## tetrapotassium divanadate (C2/m)
DFT-r2SCAN results
nearest neighbours (V–O): 1.68 Å
nearest neighbours (K–O): 2.58 Å

## Li2IrSi3 (P63/mmc)
PBEsol + spin-orbit coupling results
root mean square Fermi speed: 0.55 ×10⁶ m/s
states of both spins at Fermi level: 0.28 per eV per atom
electron phonon coupling lambda: 0.50
transport electron phonon coupling: 0.51
phonon energy below which half of the transport coupling lies: 25 meV
phonon energy below which half of the resistivity at 77 K lies: 19 meV
observed: electron–phonon coupling constant = 0.52 (polycrystal, by McMillan's formula, McMillan formula from Tc = 3.7 K and calorimetric Debye temperature)

## (010) In2Al2PSb3 surface (Cm), 6.6 Å film
PET-MAD-S 1.6 (machine-learned potential) results
surface energy: 0.60 J/m²

## Y4Ga2Ge5 (P2/m)
DFT-r2SCAN results
reflectance (450 nm): 51 %
reflectance (550 nm): 55 %
reflectance (633 nm): 59 %
reflectance (650 nm): 59 %

## TaHg2Ga (P4/mmm)
DFT-r2SCAN results
net magnetic moment: 0.00 μB per atom

## (101) Sc2Au surface (Pnma)
DFT-r2SCAN results
work function: 3.58 eV

## AgCNH2S2 (I-42d), hole transport
HSE06 + spin-orbit coupling results
Seebeck coefficient at 600 K (doping 1e+18 per cm³): 780 μV/K
Seebeck coefficient at 600 K (doping 1e+19 per cm³): 581 μV/K
Seebeck coefficient at 600 K (doping 1e+20 per cm³): 383 μV/K
Seebeck coefficient at 600 K (doping 1e+21 per cm³): 186 μV/K

## UBC (Cmcm), +2.4% biaxial strain in the (001) plane
DFT-r2SCAN results
remark: without LO-TO splitting
highest zone-center phonon frequency: 907 cm⁻¹

## Mo2SiO7 (P2)
r²SCAN+rVV10 results
remark: the magnetic order is undecided
net magnetic moment: 0.04 μB per atom

## magnesium dititanate (P21)
DFT-r2SCAN results
formation energy: -3.27 eV per atom
observed: MgTi2O5 (Cmcm): formation enthalpy = -2509 kJ/mol, or -3.251 eV/atom (298 K, NIST-JANAF thermochemical tables)

## Pr2O2Te (I4/mmm)
DFT-r2SCAN results
electron density of states mass: 6.6 m_e
effective density of conduction states at 300 K: 4.3e+20 per cm³
distance to the next conduction band: 1.14 eV
hole mass: 0.53 m_e
hole density of states mass: 2.8 m_e
effective density of valence states at 300 K: 1.1e+20 per cm³

## Ag2CdVS2Te2 (Fmm2)
DFT-r2SCAN results
lowest optical phonon at the zone centre (negative if imaginary): 35.76 cm⁻¹

## (11-20) Sc2HfWOs4 surface (R-3m)
DFT-r2SCAN results
surface energy: 2.73 J/m²

## C8H7BrN2 (P21/c)
r²SCAN+rVV10 results
theoretical band gap: 3.10 eV

## iron monosulfide (P4/nmm), no spin
r²SCAN+rVV10 results
formation energy: -0.31 eV per atom
observed: FeS (phase not stated): formation enthalpy = -102 kJ/mol (298 K)

## Al3Ni2 (Immm), +1% biaxial strain in the (100) plane
BEEF-vdW results
volume: 13.6 Å³ per atom